First-principles data

formula & symmetry & system & functional & result & expt. \\
\hline
CuAu-ordered GaAlN$_2$ & - & - & GW (G0W0 from PBE) & computed lowest direct bandgap 4.306 eV & - \\
cubic RbAlO$_2$ & Fd$\bar{3}$m, #227 & +1.5% biaxial strain in the (110) plane & HSE06@PBE & computed lowest direct bandgap 4.816 eV & - \\
SnSSe & - & 2D sheet, -2.4% uniaxial strain along a shortest lattice vector & HSE06@PBE & computed lowest direct bandgap 2.154 eV & - \\
tetragonal RbMnSb & P4/nmm, #129 & - & HSE06 & computed lowest direct bandgap 1.723 eV; maximum spin magnetic moment on a single atom 4.298 μ_B & ordered moment = 4.22 μB (for Mn, at 9.9 K, by neutron diffraction) \\
wurtzite ZnS & - & - & PBEsol & computed lowest direct bandgap 2.164 eV & band gap = 3.91 eV (2H, 2 K, gap at Gamma) \\
tetragonal TiSiC$_2$ & P$\bar{4}$m2, #115 & - & PBEsol & computed lowest direct bandgap 0.218 eV & - \\
rhombohedral In$_6$AlAs$_7$ & R3m, #160 & - & LAK & computed lowest direct bandgap 0.466 eV & - \\
(1 0 0) tetragonal Ga$_2$AlPAs$_2$ surface & I$\bar{4}$m2, #119 & 5.9 Å film & revPBE+D3 & computed lowest direct bandgap 0.677 eV & - \\